YVO₄ (space group I4₁/amd) by TPSS (remark: doubtful: it includes the strain energy of another functional's geometry) => formation energy -3.0 eV per atom
LaYNiMnO6 (space group R3) by r2SCAN => volume 11 Å³ per atom
CdI2-type SiS₂ by DD-RSH-CAM => theoretical band gap 2.6 eV
DyRh₃PtPb (space group R3m) by r2SCAN => density 13.68 g/cm³, energy above competing phases 31 meV/atom, states at Fermi level 0.47 per eV per atom
RbFeIBr₂ (space group Cm) by r2SCAN => formation energy -1.1 eV per atom
Zn₂PbAs₂ (space group P-3m1) by r2SCAN => volume 22 Å³ per atom
RbAuF₄ (space group I4/mcm) by r2SCAN+rVV10 => energy above competing phases 11 meV/atom
K₂VO₃ (space group Cmcm) by r2SCAN+U+rVV10 => density 3.24 g/cm³, energy above competing phases -20 meV/atom
NiCuAl₂ (space group P4/mmm), (110) surface plane, t_film = 6.2 Å by r2SCAN => work function 4.7 eV
beta1-NiZn (space group P4/mmm) by r2SCAN => theoretical band gap 0.0 eV
wurtzite AlN (space group P63mc), -1% biaxial strain in the (0001) plane by PBEsol => lowest optical phonon at the zone centre (negative if imaginary) 229.2 cm⁻¹, mean lattice thermal conductivity at 300 K 338.5 W/(m K), lattice thermal conductivity across the c axis at 300 K 349.8 W/(m K), lattice thermal conductivity along the c axis at 300 K 316.0 W/(m K), mean lattice thermal conductivity at 300 K with a single isotope of each element 339.0 W/(m K); vs observed: unstrained AlN (2H, P63mc): thermal conductivity = 2.85 W/(cm K); unstrained AlN (P63mc): thermal conductivity = 260 W/(m K) (substrate ceramic), thermal conductivity = 316 W/(m K) (single crystal, 295 K)
ordered Si₀.₅Sn₀.₅ (space group Imm2) by PBE => volume 30 Å³ per atom
ZrIrBe (space group Pnma), wavelength: 450, thickness: 10 by PBEsol => least plasma energy over polarisations 3.22 eV, reflectance at 450 nm 52 %, plasmonic quality −ε1/ε2 at 450 nm 0.00, lightness L* 78, redness a* 1, yellowness b* 2
Lu2(CN2)3 (space group R32) by r2SCAN => shear modulus 29 GPa, Young's modulus 77 GPa
Ti2Nb3Re2Cu (space group P4/mmm) by r2SCAN => volume 16 Å³ per atom
ZrO2 (space group I41/amd), on the lattice of TiO2 by vdW-DF-cx => theoretical band gap 3.8 eV; vs observed: unstrained ZrO2 (phase not stated): band gap = 5.8 eV (indirect)
LiAgFe₂Te₄ (space group P222) by r2SCAN+rVV10 => density 5.41 g/cm³, cohesive energy 3.29 eV/atom
W₂Si (space group I4/mcm) by PBEsol with the coupling to phonons => Sommerfeld coefficient γ 6.00 mJ/(mol K²)
LiMgN (space group F-43m) by PBEsol => lowest optical phonon at the zone centre (negative if imaginary) 445.9 cm⁻¹, mean lattice thermal conductivity at 300 K 20.34 W/(m K), mean lattice thermal conductivity at 300 K with a single isotope of each element 21.10 W/(m K)
SrHg₂O₂ (space group C2/m) by r2SCAN+rVV10 => density 8.23 g/cm³, cohesive energy 3.29 eV/atom
rock-salt CsH (space group Fm-3m) by LDA => highest zone-centre vibration of the computed cell 522.5 cm⁻¹, Poisson's ratio (Hill average) 0.227, longitudinal speed of sound in a polycrystal 2.396 km/s, transverse speed of sound in a polycrystal 1.424 km/s, elastic Debye temperature 154.3 K
ordered Ta₀.₅Nb₀.₅N (space group Imm2) by PET-OMAD-S (machine-learned potential) => lowest optical phonon at the zone centre (negative if imaginary) 167.7 cm⁻¹
NbCo₂Al (space group P4/mmm) by PBEsol => formation energy -0.4 eV per atom
Ta₃S₂ (space group Aem2) by r2SCAN+rVV10 => formation energy -0.9 eV per atom
CsBrF₄ (space group Immm) by r2SCAN+rVV10 => theoretical least direct gap 3.76 eV
Ti₆CoIr (space group Pm-3) by PBE => density 7.28 g/cm³, energy above competing phases 45 meV/atom, cohesive energy 5.86 eV/atom, states at Fermi level 1.56 per eV per atom
Li5Ti3O8 (space group F222) by r2SCAN+U => density 3.56 g/cm³
Y₂C (space group R-3m), +3% isotropic strain within the (0001) plane by PBE => volume 24 Å³ per atom; vs observed: unstrained Y2C (R-3m): volume = 22.71 Å³/atom (diffraction)
ZrPtGe (space group F-43m) by PET-OMAD-S (machine-learned potential) => lowest optical phonon at the zone centre (negative if imaginary) 177.4 cm⁻¹, mean lattice thermal conductivity at 300 K 13.52 W/(m K), mean lattice thermal conductivity at 300 K with a single isotope of each element 14.05 W/(m K)
Cu₂SnHfO₄ (space group Cm) by LDA => volume 13 Å³ per atom
MnPd₃O₆ (space group Cmmm) by PBEsol+DMFT at 600 K => magnetic ions' share of the states at the poorer edge of the gap by DMFT, taken as 0 if there is no gap or a wide band sets it 1 %, mean lasting moment of the Mn atoms by DMFT 4.8 μB
BaGaSnH (space group P3m1) by PBEsol => lowest optical phonon at the zone centre (negative if imaginary) 94.84 cm⁻¹